First-principles data

crystal, space group, case, method, remark, total magnetic moment per atom [μB/atom], experimental value
monoclinic Ba4N4U, C2/m, -, r²SCAN+rVV10, -, 0.04, -
rhombohedral AgCrTe2(11-20), R-3m, thickness t = 3.9 Å, r²SCAN, -, 0.75, -
tetragonal MnRu, P4/mmm, -, GGA-PBEsol, -, 0.00, -
tetragonal CaMnP2W, I-4m2, +2% axial strain in the [100] direction, MVS, -, 0.62, -
cubic Ni6TeY12, Im-3, -, r²SCAN, -, 0.00, -
RbVSbI6, P312, -, r²SCAN+U+rVV10, -, 0.00, -
monoclinic O4Y2, P21/c, -, r²SCANh, -, 0.00, -
orthorhombic Cu4GaY, Cmmm, -, r²SCAN, -, 0.00, -
monoclinic In32PtSb31, Cm, -, r²SCAN+rVV10, -, 0.00, -
hexagonal NiY10Zn3, P63/mmc, -, r²SCAN, -, 0.00, -
Td-Te2W, -, -, LAK, -, 0.00, -
cubic FeGaMnNi, F-43m, 2.5 GPa, WC, -, 1.00, "FeGaMnNi (F-43m) at ambient pressure: saturation moment per atom 0.8625 μB (5 K, SQUID magnetometry)"
rhombohedral Ac6O12Tc, R-3, -, r²SCAN, -, 0.05, -
triclinic BLaN2, P-1, -, r²SCAN+rVV10, -, 0.00, -
In2GeS4, C2/m, -, r²SCAN, -, 0.00, -
cubic NO3Ti3, Pm-3m, -, r²SCAN, -, 0.00, -
orthorhombic BrI2La, Cmc21, -, HSE06+D3, -, 0.00, -
cubic perovskite CaCrO3, -, -, r²SCAN+rVV10, not the ground state, 0.40, -
monoclinic Br5LiPuRb, C2/c, -, r²SCAN+rVV10, -, 0.62, -
monoclinic MgO9Zr4, C2/m, -, r²SCAN, -, 0.00, -
orthorhombic CuGe2O5, Pmma, -, HSE, -, 0.00, -
rhombohedral CaF6MnNa2, R3, -, r²SCAN+U, -, 0.50, -
Ti6Rh5Cu, Immm, -, r²SCAN, -, 0.00, -
CsVOF3, Pbam, -, r²SCAN, -, 0.00, -